compound  symmetry  case  method  remark  result  experiment
tetragonal lead titanate  P4mm  under 15 GPa pressure  DFT-LDA  doubtful  m_h* (harmonic average over directions) 0.376 m_0  -
3R-tungsten disulfide  R3m  ε = +2% along [0001], all other strain components zero  r2SCAN+D3(BJ)  -  m_h* (harmonic average over directions) 0.691 m_0; energy difference ΔE with respect to the unstrained lattice 0.988 meV/atom; longitudinal stress in uniaxial tension (+) or compression (−) 0.835 GPa  WS2 (single layer, P63/mmc): hole mass 0.39 m_e (monolayer, film, 300 K, parabolic fit of ARPES bands)
monoclinic B6P5N  Cm  +1.5% shear deformation between [100] and [010]  r²SCAN  -  m_h* (harmonic average over directions) 0.301 m_0; energy difference ΔE with respect to the unstrained lattice 1.452 meV/atom; τ_shear 2.933 GPa  -
orthorhombic HfGe2SiO8  Cmmm  +2.4% uniaxial strain parallel to [010]  GGA-PBEsol  doubtful  m_h* (harmonic average over directions) 1.758 m_0; energy difference ΔE with respect to the unstrained lattice 7.453 meV/atom  -
ScInN2  P-4m2  +1% biaxial strain in the (001) plane, other dimensions held  optB88-vdW  -  m_h* (harmonic average over directions) 1.135 m_0  -
monoclinic ScInO3  C2/m  -  PW91  -  m_h* (harmonic average over directions) 2.721 m_0  -
rhombohedral GeSe  R3m  -  GGA-PBE  doubtful: the gap is so narrow that the bands may be inverted  m_h* (harmonic average over directions) 0.236 m_0  -
cubic BaSnO3  Pm-3m  at 10 GPa  r2SCAN+D3(BJ)  doubtful  m_h* (harmonic average over directions) 0.981 m_0  -
monoclinic SbAsSSeI2  P21  (2+2) SL  optB88-vdW  doubtful  m_h* (harmonic average over directions) 0.521 m_0  -
Mg3ZnO4  Pm-3m  -3% biaxial strain in the (001) plane, other dimensions held  GGA-PBEsol  doubtful  m_h* (harmonic average over directions) 0.855 m_0  -
hexagonal MoWS2Se2  P-6m2  -  LDA (VWN)  -  m_h* (harmonic average over directions) 0.763 m_0  -
trigonal AlGaN2  P3m1  at the lattice parameters of InAlN2  GGA-PBEsol  -  m_h* (harmonic average over directions) 0.454 m_0  -